1. wurtzite cadmium(II) sulfide: DFT (PBEsol) lowest optical-branch frequency at the BZ center (negative for an imaginary mode) 44.07 cm-1, mean phonon thermal conductivity κ<sub>ph</sub> at a temperature of 300 K 14.10 W/m-K, phonon thermal conductivity κ<sub>ph</sub> in the plane normal to c at 300 K 13.86 W/m-K, lattice thermal conductivity parallel to c (300 K) 14.57 W/m-K, lattice thermal conductivity (κ<sub>xx</sub> + κ<sub>yy</sub> + κ<sub>zz</sub>)/3 at 300 K with one isotope per element 14.85 W/m-K; vs measured: thermal conductivity = 16 W/(m K) (300 K), thermal conductivity = 14 W/(m K) (greenockite, in the basal plane), thermal conductivity = 0.2 W/(cm K), or 20 W/(m K) (wurtzite, along c)
2. magnesium yttrium oxide (MgY<sub>3</sub>O) [Pm-3m], constrained to the MgSc<sub>3</sub>O lattice: MACE-MPA-0 (machine-learned potential) lowest optical-branch frequency at the BZ center (negative for an imaginary mode) 118.7 cm-1
3. barium calcium sulfide (BaCa<sub>3</sub>S<sub>4</sub>) [Cmmm], [001], [100] shear strain component = +4.5%: r2SCAN meta-GGA lowest optical-branch frequency at the BZ center (negative for an imaginary mode) 85.07 cm-1, one-third of the trace of the high-frequency dielectric tensor 4.590, orientationally averaged refractive index in the long-wavelength limit 2.142
4. lutetium tantalum niobium selenide (Lu<sub>2</sub>TaNbSe<sub>8</sub>) [C2]: PET-OMAD-S (machine-learned potential) lowest optical-branch frequency at the BZ center (negative for an imaginary mode) 47.24 cm-1
5. HgCdSeTe [Pm]: DFT (PBEsol) lowest optical-branch frequency at the BZ center (negative for an imaginary mode) 20.79 cm-1
6. ordered HgS₀.₂Se₀.₂Te₀.₆ [R3m, no. 160], -1% strain applied along the [0001] axis: Stillinger-Weber (force field) lowest optical-branch frequency at the BZ center (negative for an imaginary mode) 22.74 cm-1
7. Mo-Au compound MoAu<sub>5</sub> [Cmmm]: r2SCAN meta-GGA (remark: not the ground state) lowest optical-branch frequency at the BZ center (negative for an imaginary mode) 59.40 cm-1
8. selenium(IV) fluoride (SeF<sub>4</sub>) [P2<sub>1</sub>], under an applied pressure of 0.5 GPa: rVV10 lowest optical-branch frequency at the BZ center (negative for an imaginary mode) 26.58 cm-1
9. sodium lithium cadmium oxide (NaLiCdO<sub>2</sub>) [C2/m], +1.5% biaxial strain parallel to (001): HSE06 hybrid DFT lowest optical-branch frequency at the BZ center (negative for an imaginary mode) 52.50 cm-1
10. TaPt [Pmma], -2% uniaxial strain along [001]: r2SCAN meta-GGA lowest optical-branch frequency at the BZ center (negative for an imaginary mode) 56.48 cm-1
11. Au-In-Pd compound AuInPd<sub>2</sub> [Pmm2]: DFT (PBEsol) lowest optical-branch frequency at the BZ center (negative for an imaginary mode) 67.40 cm-1, EPC constant λ 0.183, electronic MFP λ<sub>e</sub> (T = 300 K) 20.38 nm
12. Hg<sub>4</sub>Zn<sub>2</sub>Se<sub>3</sub>S<sub>3</sub> [P1]: r2SCAN meta-GGA lowest optical-branch frequency at the BZ center (negative for an imaginary mode) 23.42 cm-1
13. SnZr<sub>2</sub>S<sub>5</sub>Se [P3m1], under an applied pressure of 3 GPa: HSE06+D3(BJ) lowest optical-branch frequency at the BZ center (negative for an imaginary mode) 38.85 cm-1
14. AlB<sub>2</sub>Sb<sub>3</sub> [P3m1]: HSE06 hybrid DFT lowest optical-branch frequency at the BZ center (negative for an imaginary mode) 57.04 cm-1
15. Ti-Mo compound Ti<sub>5</sub>Mo [Cmmm]: DFT (PBEsol) lowest optical-branch frequency at the BZ center (negative for an imaginary mode) 95.59 cm-1
16. Ca-Zn compound Ca<sub>4</sub>Zn [I4/m]: DFT (PBEsol) lowest optical-branch frequency at the BZ center (negative for an imaginary mode) 84.73 cm-1